First-principles data

[PBEsol] PtBaP (#198), +1.5% uniaxial strain along [111]: unit cell dimension a = 6.537 Å, density = 8.641 g/cm3, avg. NN distance r_NN = 2.612 Å, minimum first-shell distance around P = 2.352 Å, maximum distance from P to its first-shell neighbors = 2.364 Å, mean transverse normal strain = -0.448 %; vs expt.: unstrained PtBaP (cubic LaIrSi-type, P213): a = 6.533 Å (300 K, powder X-ray diffraction)
[PBEsol] YScN2 (#160): static ε_r = 13